Calculated properties

1. triclinic Ni5V2O9F3 (space group P1, triclinic): r2SCAN+rVV10 density 4.87 g/cm³, energy above competing phases 41 meV/atom, cohesive energy 5.25 eV/atom
2. monoclinic Bi2Te2Se (space group P2/m, monoclinic), I_{Te} defect (site 2 of 3), 25% I substitution: PBE+D3(BJ) lattice constant a 7.833 Å, lattice constant b 4.242 Å, lattice constant c 10.19 Å, mean distance from the doped site to its 6 nearest neighbours 3.365 Å, change in volume per atom 2.568 %
3. monoclinic BiPO4 (space group P21/m, monoclinic): r2SCAN+rVV10 density 6.34 g/cm³, energy above competing phases 10 meV/atom, cohesive energy 5.06 eV/atom; vs experiment: density 6.323 g/cm³
4. orthorhombic EuRuAl2 (space group Cmcm, orthorhombic): PBE density 6.28 g/cm³, energy above competing phases 76 meV/atom, cohesive energy 4.33 eV/atom, states at Fermi level 0.91 per eV per atom
5. trigonal ScInN2 (space group P3m1, trigonal): PBEsol lowest optical phonon at the zone centre (negative if imaginary) 121.9 cm⁻¹, mean electronic relative permittivity 6.903, long-wavelength refractive index (mean over directions) 2.627
6. orthorhombic HfZr4Sb4 (space group Cmcm, orthorhombic): r2SCAN+rVV10 net moment 0.00 μB/atom
7. hexagonal SrCdGe (space group P-6m2, hexagonal): PBEsol resistivity times mean free path, ρλ (mean over directions) 26.55 10⁻¹⁶ Ω m², resistivity times mean free path, ρλ (in the basal plane) 26.95 10⁻¹⁶ Ω m², resistivity times mean free path, ρλ (along c) 25.80 10⁻¹⁶ Ω m², Poisson's ratio (Hill average) 0.244, longitudinal speed of sound in a polycrystal 3.758 km/s, transverse speed of sound in a polycrystal 2.186 km/s
8. cubic Rb3CeF6 (space group Fm-3m, cubic): r²SCAN largest atomic moment 0.93 μB, magnetisation 0.05 T, lead of parallel spins over the best other order 0.0 meV per magnetic atom
9. CrB-type NbB, +0.5% [010] uniaxial strain: PBEsol longest distance from B to its first shell of neighbours 1.875 Å, mean transverse strain -0.095 %
10. α-GeTe (space group R3m): MACE-MPA-0 (machine-learned potential) volume 28.6 Å³/atom; vs experiment: GeTe (Fm-3m): volume 27.16 Å³/atom (diffraction)
11. cubic Rb2Se: r²SCAN mean electron mass 0.33 m_e
12. NaAsTe2 (space group R-3m), temperature: 600, carriers: holes, doping: 19: phonons at Γ and the response to a field (r2SCAN+rVV10) static permittivity, as AMSET was given it 93.2, polar phonon's effective energy 22 meV